DFT results

* Pt2Pd3Ni3 in #47, at the lattice parameters of Fe2Pd3Ni3: PBEsol+DMFT γ 53.064 mJ/(mol K²)
* NbCoGa2 in P4/mmm: PBEsol+DMFT γ 9.784 mJ/(mol K²)
* TiCu2Ga in #225, at the lattice parameters of TiCu2Al: PBEsol+DMFT γ 4.616 mJ/(mol K²)
* BiCuO4 in Cmmm, +0.5% biaxial strain in the (001) plane: PBEsol+DMFT γ 9.348 mJ/(mol K²)
* Ti3Te in #221: PBEsol+DMFT γ 17.660 mJ/(mol K²)
* CoPdNi2 in R3m, +2.4% biaxial strain in the (0001) plane: PBEsol+DMFT γ 95.48 mJ/(mol K²)
* TiRh5 in Cmmm, -2% uniaxial strain along [001]: PBEsol+DMFT γ 19.062 mJ/(mol K²)
* Lu3TiO in #123, at the lattice parameters of Gd3TiO: PBEsol+DMFT γ 27.025 mJ/(mol K²)
* WMnMoAl in F-43m: PBEsol+DMFT γ 35.020 mJ/(mol K²)
* Heusler TiRu2Ga: PBEsol+DMFT γ 9.236 mJ/(mol K²)
* Co2Pt in #63: PBEsol+DMFT γ 50.73 mJ/(mol K²)
* MnCoB2 in #26: PBEsol+DMFT γ 17.816 mJ/(mol K²)
* Hf3NbCN3 in Pm-3m: PBEsol+DMFT γ 6.872 mJ/(mol K²)
* Ti2Ag3 in #129: PBEsol+DMFT γ 17.715 mJ/(mol K²)
* HfTa2Fe3 in #123, at the lattice parameters of NbTa2Fe3: PBEsol+DMFT γ 38.844 mJ/(mol K²)
* heazlewoodite (Ni3S2): PBEsol+DMFT γ 7.725 mJ/(mol K²); vs measured: Sommerfeld coefficient 8.1 mJ/(mol K²) (at low temperatures, by heat-pulse calorimetry)
* Mo2SiP in #26, 1/1 SL: PBEsol+DMFT γ 7.004 mJ/(mol K²)
* W6Mo3Cr3C2N10 in #8: PBEsol+DMFT γ 35.90 mJ/(mol K²)
* Ca2RhZn3 in #194, (10-10) face, 9.2 Å slab: PBEsol+DMFT γ 6.198 mJ/(mol K²)
* scheelite-type KRuO4: PBEsol+DMFT γ 20.940 mJ/(mol K²)
* YCoSi in #129: PBEsol+DMFT γ 7.995 mJ/(mol K²)
* CaMn4Ge6 in I-42m: PBEsol+DMFT γ 114.8 mJ/(mol K²)
* Mn2Ga3 in #164, -3.6% biaxial strain parallel to (0001), zero out-of-plane strain: PBEsol+DMFT γ 79.70 mJ/(mol K²)
* TiMnSb in #129: PBEsol+DMFT γ 5.286 mJ/(mol K²)
* SrRh4P3 in #123: PBEsol+DMFT γ 6.320 mJ/(mol K²)
* VSnS2Se2 in #164: PBEsol+DMFT γ 22.236 mJ/(mol K²)
* Fe2BC in #38: PBEsol+DMFT γ 45.80 mJ/(mol K²)
* CsCl-type RhIn in #221: PBEsol+DMFT γ 4.502 mJ/(mol K²)
* Pd7In in I4/mmm, +1% uniaxial strain along [100]: PBEsol+DMFT γ 21.992 mJ/(mol K²)
* LiTiSe2 in R-3m: PBEsol+DMFT γ 14.284 mJ/(mol K²)
* Ta3VC4 in Pm-3m, +1.6% uniaxial strain along [001]: PBEsol+DMFT γ 10.024 mJ/(mol K²)
* TiGaAl in #187: PBEsol+DMFT γ 7.833 mJ/(mol K²)